Computed values

Calculations on Fe2 Hf1 O8 Pa1 (space group I-4m2, #119) with r2SCAN+U yield an energy above hull of 159 meV/atom, a states at Fermi level of 0.28 per eV per atom, an unenhanced Sommerfeld coefficient of 8.0 mJ/(mol K²), a density of 7.09 g/cm³ and a formation energy with spin-orbit coupling of -2.688 eV/atom.
With PBEsol+DMFT, we obtain for TaV (space group P4/nmm) (2 + 2 superlattice) an electronic heat capacity coefficient γ of 9.702 mJ/(mol K²).
With r²SCAN, we obtain for Al2 Pd9 Sr1 (space group I4_1/amd, #141) an energy above hull of 0.0 meV/atom, a cohesive energy of 4.45 eV/atom, a states at Fermi level of 0.38 per eV per atom, an unenhanced Sommerfeld coefficient of 10.8 mJ/(mol K²) and a density of 9.18 g/cm³.
Calculations on Al3 Co1 (space group Cmcm, #63) with PET-OMAD-S (machine-learned potential) yield a lowest optical phonon at the zone centre (negative if imaginary) of 151.8 cm⁻¹, a mean linear thermal expansion coefficient at 300 K of 11.64 10⁻⁶/K, a mean Grüneisen parameter at 300 K of 1.632, a heat capacity at constant pressure at 300 K of 89.76 J/(mol K) and an entropy at 298.15 K of 99.16 J/(mol K).
Calculations on SnO(SeO3) (space group Ima2) with r²SCAN yield an isochoric heat capacity (50 K) of 23.4 J/(mol K), an isochoric heat capacity (100 K) of 52.8 J/(mol K), an isochoric heat capacity (200 K) of 90.6 J/(mol K), an isochoric heat capacity (298 K) of 112.2 J/(mol K), an isochoric heat capacity (600 K) of 136.8 J/(mol K) and an isochoric heat capacity (1000 K) of 144.6 J/(mol K).
Calculations on γ-GeSi2N4 with r2SCAN, harmonic, at constant volume yield a harmonic heat capacity at 298 K by r2SCAN of 98.7 J/(mol K).
With PBEsol+DMFT, we obtain for Fe3 Ge5 Se2 Te6 (space group Cm, #8) an electronic heat capacity coefficient γ of 66.32 mJ/(mol K²).
With PBEsol+DMFT, we obtain for a (100)-oriented film of Al2 Pd1 Ti3 (about 10 Å thick ({110} on the underlying tetragonal axes), with In for the outermost Al) an electronic heat capacity coefficient γ of 27.126 mJ/(mol K²).
Calculations on In2 Se1 (space group Pnnm, #58) with r2SCAN+rVV10 yield an energy above hull of 124 meV/atom, a cohesive energy of 2.98 eV/atom, a states at Fermi level of 0.33 per eV per atom, an unenhanced Sommerfeld coefficient of 2.34 mJ/(mol K²) and a density of 6.15 g/cm³. Experiment gives In2 Se1 (phase not stated) a density of 6.17 g/cm³.
Calculations on Cu2 La1 O4 Sb2 Se2 (space group I4/mmm, #139) with r2SCAN+rVV10 yield an energy above hull of 40 meV/atom, a cohesive energy of 4.67 eV/atom, a states at Fermi level of 0.20 per eV per atom, an unenhanced Sommerfeld coefficient of 5.2 mJ/(mol K²), a density of 6.65 g/cm³ and a formation energy with spin-orbit coupling of -1.495 eV/atom.
Calculations on Ba3 O5 Ru1 (space group Pnnm, #58) with PET-OMat, harmonic, at constant volume, on a structure that the potential relaxed and DFT didn't yield a harmonic heat capacity at 298 K by a learned potential of 198.0 J/(mol K).
With r²SCAN, we obtain for In2 La2 Sc1 (space group C2/m, #12) an energy above hull of 45 meV/atom, a cohesive energy of 3.85 eV/atom, a states at Fermi level of 0.69 per eV per atom, an unenhanced Sommerfeld coefficient of 8.10 mJ/(mol K²) and a density of 5.86 g/cm³.
Calculations on Mo1 V1 (space group Fd-3m, #227) with PBEsol yield a lowest optical phonon at the zone centre (negative if imaginary) of 237.9 cm⁻¹, a mean linear thermal expansion coefficient at 300 K of 6.075 10⁻⁶/K, a mean Grüneisen parameter at 300 K of 1.606, a heat capacity at constant pressure at 300 K of 46.82 J/(mol K) and an entropy at 298.15 K of 52.38 J/(mol K).
With r²SCAN, we obtain for Ir1 Si1 Y1 (space group Pnma, #62) an isochoric heat capacity (50 K) of 20.1 J/(mol K), an isochoric heat capacity (100 K) of 43.5 J/(mol K), an isochoric heat capacity (200 K) of 62.7 J/(mol K), an isochoric heat capacity (298 K) of 68.7 J/(mol K), an isochoric heat capacity (600 K) of 73.2 J/(mol K) and an isochoric heat capacity (1000 K) of 74.1 J/(mol K).
Calculations on As1 Ce1 H2 Ni1 (space group P6_3/mmc, #194) with r²SCAN yield an energy above hull of 0.0 meV/atom, a cohesive energy of 4.06 eV/atom, a states at Fermi level of 0.34 per eV per atom, an unenhanced Sommerfeld coefficient of 3.95 mJ/(mol K²) and a density of 7.28 g/cm³.
With PBEsol+DMFT, we obtain for Ca1 Ni2 Sb2 (space group C2/m, #12) an electronic heat capacity coefficient γ of 7.280 mJ/(mol K²).
Calculations on O4 Sb1 Sn1 (space group I4_1md, #109) with r²SCAN yield an energy above hull of 154 meV/atom, a cohesive energy of 4.39 eV/atom, a states at Fermi level of 0.10 per eV per atom, an unenhanced Sommerfeld coefficient of 1.44 mJ/(mol K²), a density of 6.56 g/cm³ and a formation energy with spin-orbit coupling of -1.518 eV/atom.
With r²SCAN, we obtain for Ce2 In8 Rh1 (space group P4/mmm, #123) a volume at 300 K of 24.82 Å³/atom, a density at 300 K of 7.92 g/cm³, a static bulk modulus of 66 GPa, a bulk modulus at 0 K of 65 GPa, a bulk modulus at 300 K of 62 GPa and a heat capacity at constant pressure at 300 K of 278 J/(mol K). Measurements on it find a volume of 24.25 Å³/atom (298 K, diffraction) and a bulk modulus of 71.4 GPa (tetragonal Ho2CoGa8 type, powder, 295 K, high-pressure x-ray diffraction).
Calculations on La3P2Se (space group Immm) with r2SCAN+rVV10 yield an energy above hull of 0.0 meV/atom, a cohesive energy of 5.79 eV/atom, a states at Fermi level of 0.30 per eV per atom, an unenhanced Sommerfeld coefficient of 4.26 mJ/(mol K²) and a density of 5.56 g/cm³.
With r2SCAN+U, quasi-harmonic to first order, at constant pressure, with the electrons' part, if any, we obtain for Ba1 Mo1 O3 (space group P4/mmm, #123) a heat capacity at constant pressure at 300 K by r2SCAN+U of 103.5 J/(mol K). Experimentally, Ba1 Mo1 O3 (cubic perovskite, Pm-3m) has a heat capacity of 103.4 J/(mol K) (powder, 298 K, thermal-relaxation calorimetry).
Calculations on amorphous 84HfO2·16MgO with r2SCAN+rVV10 (remark: a learned potential made the glass) yield a vibrational entropy at 300 K of 2.41 k_B per atom and a zero-point energy of 67.9 meV/atom.
Calculations on Zr3ZnO (space group Cmcm) with r2SCAN, harmonic yield a vibrational entropy at 298 K by r2SCAN of 145.0 J/(mol K), a highest phonon at Γ without the LO shift by r2SCAN of 428 cm⁻¹, a most imaginary phonon (negative, or 0 if there is none) by r2SCAN of 0 cm⁻¹, a lowest optical phonon at Γ (negative if imaginary) by r2SCAN of 103 cm⁻¹, a mean phonon frequency by r2SCAN of 209 cm⁻¹ and a zero-point energy by r2SCAN of 38.8 meV per atom.
With r²SCAN, we obtain for ScHf2Pd3 (space group P4/mmm) an energy above hull of 59 meV/atom, a cohesive energy of 5.54 eV/atom, a states at Fermi level of 0.84 per eV per atom, an unenhanced Sommerfeld coefficient of 11.94 mJ/(mol K²), a density of 10.97 g/cm³ and a formation energy with spin-orbit coupling of -0.701 eV/atom.
With r2SCAN+rVV10, we obtain for Sr2OI2 (space group Ibam) a vibrational entropy (50 K) of 43.0 J/(mol K), a vibrational entropy (100 K) of 96.0 J/(mol K), a vibrational entropy (200 K) of 165.5 J/(mol K), a vibrational entropy (298 K) of 211.0 J/(mol K), a vibrational entropy (600 K) of 295.5 J/(mol K) and a vibrational entropy (1000 K) of 358.5 J/(mol K).
With r²SCAN, we obtain for Ag2 Au5 Pt4 (space group P-1, #2) an energy above hull of 21 meV/atom, a cohesive energy of 4.16 eV/atom, a states at Fermi level of 0.38 per eV per atom, an unenhanced Sommerfeld coefficient of 9.8 mJ/(mol K²), a density of 18.04 g/cm³ and a formation energy with spin-orbit coupling of -0.016 eV/atom.
Calculations on Mn2 P2 Ta1 (space group I4/mmm, #139) with PBEsol+DMFT yield an electronic heat capacity coefficient γ of 13.985 mJ/(mol K²).
Calculations on Ni3 O14 P4 (space group P2_1/c, #14) with r2SCAN+U yield an energy above hull of 91 meV/atom, a states at Fermi level of 0.06 per eV per atom, an unenhanced Sommerfeld coefficient of 2.7 mJ/(mol K²) and a density of 3.67 g/cm³.
With r²SCAN, we obtain for TaPd9Zn2 (space group P4/mmm) an energy above hull of 36 meV/atom, a cohesive energy of 4.40 eV/atom, a states at Fermi level of 0.66 per eV per atom, an unenhanced Sommerfeld coefficient of 18.8 mJ/(mol K²), a density of 11.88 g/cm³ and a formation energy with spin-orbit coupling of -0.416 eV/atom.
Calculations on Al2 Mo3 Nb3 (space group R32, #155) with PBEsol+DMFT yield an electronic heat capacity coefficient γ of 21.200 mJ/(mol K²).
With PET-OMAD-S (machine-learned potential), we obtain for delafossite AgAlO2 (space group R-3m) (at 6 GPa) a lowest optical phonon at the zone centre (negative if imaginary) of 92.43 cm⁻¹, a mean linear thermal expansion coefficient at 300 K of 6.237 10⁻⁶/K, a thermal expansion coefficient across the c axis at 300 K of 8.605 10⁻⁶/K, a thermal expansion coefficient along the c axis at 300 K of 1.502 10⁻⁶/K, a mean Grüneisen parameter at 300 K of 1.256 and a heat capacity at constant pressure at 300 K of 72.72 J/(mol K).
With r2SCAN+U, we obtain for As2 Co2 O8 Sr1 (space group R-3, #148) a vibrational entropy (50 K) of 26 J/(mol K), a vibrational entropy (100 K) of 79 J/(mol K), a vibrational entropy (200 K) of 187 J/(mol K), a vibrational entropy (298 K) of 276 J/(mol K), a vibrational entropy (600 K) of 467 J/(mol K) and a vibrational entropy (1000 K) of 624 J/(mol K).
With r2SCAN+rVV10, we obtain for Te1 Y2 (space group Pnma, #62) an energy above hull of 1 meV/atom, a cohesive energy of 4.80 eV/atom, a states at Fermi level of 0.66 per eV per atom, an unenhanced Sommerfeld coefficient of 4.65 mJ/(mol K²), a density of 5.87 g/cm³ and a formation energy with spin-orbit coupling of -1.065 eV/atom.